When Al₂GaP₂Sb (Cm, monoclinic) is calculated with r²SCAN+D3(BJ) (remark: doubtful: it includes the strain energy of another functional's geometry), the energy of formation is -0.45 eV/atom.
We ran PBE on PaCo3B2 (P6/mmm) and found that its energy of formation is -0.55 eV/atom.
We ran r2SCAN on Nb₃HgS₆ (P-6m2, hexagonal) and found that its energy of formation is -1.06 eV/atom.
We ran PBEsol on CuRu (P-6m2, hexagonal) and found that its energy of formation is 0.34 eV/atom.
We ran PET-OMat-S (machine-learned potential) on VZrC₂ (P4/mmm, tetragonal) and found that its energy of formation is -0.50 eV/atom.
We ran r2SCAN on PdBeAs (P4/nmm) and found that its energy of formation is -0.17 eV/atom.
In experiments on TiO2 (tetragonal (γ)), the formation enthalpy is -944 kJ/mol, or -3.26 eV/atom (298 K). We ran r²SCAN+rVV10 on hollandite titanium dioxide and found that its energy of formation is -3.30 eV/atom.
When Zn₃BeS₄ (P-43m, cubic) is calculated with PBE, the energy of formation is -0.86 eV/atom.
In the lab, CuAu (P4/mmm) shows a formation enthalpy of -18 kJ/mol (at 320 K, by liquid tin solution calorimetry). We ran r2SCAN on L10 CuAu (P4/mmm, tetragonal) (remark: doubtful: it includes the strain energy of another functional's geometry) and found that its energy of formation is -0.06 eV/atom.
We ran r2SCAN on Sc₂LiSbO₆ (R3, rhombohedral) and found that its energy of formation is -2.82 eV/atom.
We ran r2SCAN on Hg₁₇La₂ (R-3m, rhombohedral) and found that its energy of formation is -0.18 eV/atom.
When La₂CaGeI₄ (P-3m1, trigonal) is calculated with r²SCAN+rVV10, the energy of formation is -1.62 eV/atom.
When Ti5Si3 (P63/mcm) is measured, the formation enthalpy is -580 kJ/mol (298 K). We ran r2SCAN on pentatitanium trisilicide (I4/mcm, tetragonal) and found that its energy of formation is -0.78 eV/atom.
We ran r2SCAN on SnCuLaS₃ (P2₁/m, monoclinic) and found that its energy of formation is -1.25 eV/atom.
When SnNi₂Y₂ (P4/mbm, tetragonal) (spin-paired calculation) is calculated with r2SCAN, the energy of formation is -0.57 eV/atom.
In the lab, LiI (Fm-3m) shows a formation enthalpy of -64.8 kcal/mol (single crystal, 298 K). We ran PET-MAD-S 1.6+D3(BJ) (machine-learned potential) on LiI (P63mc) and found that its energy of formation is -1.58 eV/atom.